Calculated properties

When C30H12O4 (P-1) is measured, the volume is 9.88 Å³/atom (298 K, diffraction). When C30H12O4 (P-1) is calculated with HSE06+D3, the average volume per atom is 9.8 Å^3/atom.

When BiGaF6 (R-3) is calculated with r2SCAN shifted to the HSE06 gap+SOC, the long-wavelength index of refraction is 1.62, the high-frequency dielectric constant is 2.64, the refractive index n (λ = 589 nm) is 1.65, the long-wavelength refractive-index anisotropy is 0.005, the birefringence at 589 nm is 0.005 and the constringence is 37.

When a CdI2/HfSe2 van der Waals heterostructure is calculated with r2SCAN+rVV10 with HSE06 band edges, the CBM of CdI2 relative to HfSe2 is 1.19 eV.

We ran DFT (r2SCAN) on MoIr3Al2 (P4/mmm) and found that its real dielectric function ε_1(633 nm) is 7.9 and its imaginary part of the relative permittivity at 633 nm is 29.

We ran DFT (r2SCAN) on UCo3B2 (P6/mmm) and found that its V_zz(Co) is -2.56 ×10²¹ V/m², its EFG asymmetry parameter η at the Co site is 0.87, its absolute value of the nuclear quadrupole coupling constant of cobalt is 26.0 MHz, its highest nuclear quadrupole resonance frequency of cobalt is 5.12 MHz, its V_zz(B) is -0.42 ×10²¹ V/m² and its EFG asymmetry parameter η at the B site is 0.00.

We ran DFT (r2SCAN) on HgCd3O4 (Pmn2_1) (at T = 300 K) and found that its κ_L ∥ a (within one 100 nm grain) is 1.5 W/(m·K), its lattice thermal conductivity along the b axis within a single 100 nm grain is 1.4 W/(m·K) and its c-axis κ_ph within one 100 nm crystallite is 2.1 W/(m·K).

We ran DFT (r2SCAN) on La2SiO4(CO3) (P-1) and found that its ratio of bulk modulus to shear modulus is 2.43, its v_l is 5.87 km s⁻¹, its S-wave velocity V_S is 3.02 km s⁻¹, its average sound velocity is 3.39 km s⁻¹, its θ_Debye is 430 K and its minimum phonon thermal conductivity is 1.2 W/(m·K).

We ran SOGGA on the (110) surface plane of CaCuBi (F-43m) (film thickness 4.7 Å) (remark: doubtful: it includes the strain energy of another functional's geometry) and found that its surface energy is 0.80 J/m2.

When La8NiCu2 (C2/m) is calculated with DFT (r2SCAN), the absorption cross section per unit volume of a small sphere in water from 400 to 700 nm is 17 μm²/μm³ and the absorption cross section per unit volume of a small sphere in water from 700 to 1350 nm is 3.8 μm²/μm³.

We ran DFT (r2SCAN) on NdY3S6 (P2_1/m) and found that its shear modulus G is 35.6 GPa, its modulus of elasticity is 92.5 GPa, its Poisson ratio (ν) is 0.30, its density is 4.21 g/cm^3, its B is 75.6 GPa and its elastic anisotropy index Aᵁ is 0.28.

We ran DD-r2SCANH with spin-orbit coupling on Li2CdTiTe4 (I-42m) and found that its calculated VBM–CBM gap is 1.64 eV.

When MgCdZnS3 (R3m) (uniaxially strained by -1% along [11-20]) is calculated with DFT (r2SCAN) (remark: without LO-TO splitting), the highest-frequency Γ mode without LO–TO splitting is 367 cm⁻¹.

When CaB2C2 (I4/mcm) is calculated with r2SCAN+rVV10, the shear modulus G is 105 GPa and the modulus of elasticity is 254 GPa.

When SrV2(P2O7)2 (P-1) is calculated with r2SCAN+U, the hole effective mass at 41 degrees from the direction perpendicular to the ab plane is 4.6 m_0 and the valence-band hole effective mass at an angle of 35° to a is 27 m_0.

When Cr2P5O16 (P2/c) is calculated with r2SCAN+U, the average volume per atom is 13.4 Å^3/atom.

When Cs2Ag2SeTe (P4mm) is calculated with hybrid DFT (HSE06), the calculated minimum direct energy gap is 1.731 eV.

We ran DFT (r2SCAN) on MgNbIrZn (F-43m) and found that its shear modulus G is 61.1 GPa, its modulus of elasticity is 163 GPa, its Poisson ratio (ν) is 0.34, its density is 9.97 g/cm^3, its B is 168 GPa and its elastic anisotropy index Aᵁ is 2.1.

We ran DFT (r2SCAN) on the (111) surface of Ti4Ir2O (Fd-3m) (ending in Ir over 3 Ti) and found that its work function Φ is 3.99 eV.

We ran hybrid DFT (HSE06) on Ta2Si3C4Ge (I-4m2) and found that its lowest ω_opt(Γ) (< 0 if imaginary) is 61.38 cm⁻¹.

We ran r2SCAN+U on FeV3O8 (C2) and found that its m_h at 8° to the (100) plane normal is 0.84 m_0, its hole eff. mass (b direction) is 0.99 m_0 and its m_h* (8° from c) is 3.8 m_0.

When BaY2Ni4Ga2 (C2/m) is calculated with DFT (r2SCAN), the average volume per atom is 19.1 Å^3/atom.

When the 189Os Mössbauer spectrum of Ba2AmOsO6 (Fm-3m) is calculated with DFT (r2SCAN), the Os Mössbauer isomer shift with respect to the ¹⁸⁹Ir source is 0.12 mm/s.

When the Na2Te(110) [Fm-3m]/Bi12GeO20(110) [I23] interface is calculated with r2SCAN+rVV10, the W_sep is 0.750 J/m2, the shortest interfacial contact distance is 2.27 angstrom and the dipole potential step across the interface is -0.297 eV.

We ran DFT (r2SCAN) on Li12SbAs3 (Pm-3m) and found that its average volume per atom is 15.0 Å^3/atom.

We ran DFT (r2SCAN) on the 121Sb Mössbauer spectrum of Ti4CSb2 (Pbam) and found that its Sb isomer shift δ (vs. InSb) is 1.34 mm/s, its quadrupole coupling eQV_zz at the Sb site is 5.55 mm/s, its V_zz(Sb) is -12.7 ×10²¹ V/m² and its EFG asymmetry parameter η at the Sb site is 0.35.

We ran HSE06+SOC on electrons in Na3BS3 (C2/c) and found that its Seebeck coefficient at 900 K and a carrier concentration of 1e+18 cm⁻³ is -764 μV/K, its Seebeck coefficient at 900 K and a carrier concentration of 1e+19 cm⁻³ is -566 μV/K, its Seebeck coefficient at 900 K and a carrier concentration of 1e+20 cm⁻³ is -368 μV/K and its Seebeck coefficient at 900 K and a carrier concentration of 1e+21 cm⁻³ is -174 μV/K.

When BiGaO3 (Pmc21) is calculated with DFT (r2SCAN), the hole effective mass along the c axis is 1.2 m_0, the a-axis hole effective mass is 1.4 m_0 and the hole eff. mass (b direction) is 1.8 m_0.

When V3Zn (Cmmm) is calculated with DFT-PBEsol, the density is 6.95 g/cm^3, the formation energy with respect to competing phases is 5 meV atom⁻¹ and the electronic DOS g(E_F) is 0.88 per eV per atom.

We ran DFT (r2SCAN) on Ba2BiPtO6 (Fm-3m) and found that its magnetic polarization J is 0.045 T and its spin polarisation P(E_F) is -63 %.

When CeEuCo4Si4 (P4/mmm) is calculated with DFT (r2SCAN), the ρλ along the worst axis is 22.9 ×10⁻¹⁶ Ω m² and the spin polarization of the current is -82 %.

When Ca6RuO8 (Fm-3m) is calculated with DFT (r2SCAN), the energy above the hull (EAH) is 10 meV atom⁻¹, the atomization energy per atom is 5.60 eV per atom and the density is 3.72 g/cm^3.

We ran DFT (r2SCAN) on Rb2CaCd2O4 (C2/m) (at 300 K) and found that its phononic part of the thermal conductivity is 2.8 W/(m·K), its lattice contribution to thermal conductivity in the isotopically pure limit is 2.8 W/(m·K), its lattice thermal conductivity of a polycrystal with 100 nm grains is 2.1 W/(m·K), its phonon thermal diffusivity is 1.4 mm²/s, its heat capacity at constant volume (C_v) is 1.96 MJ/(m³ K) and its heat-capacity-weighted anharmonic linewidth-to-frequency ratio in percent is 3.1.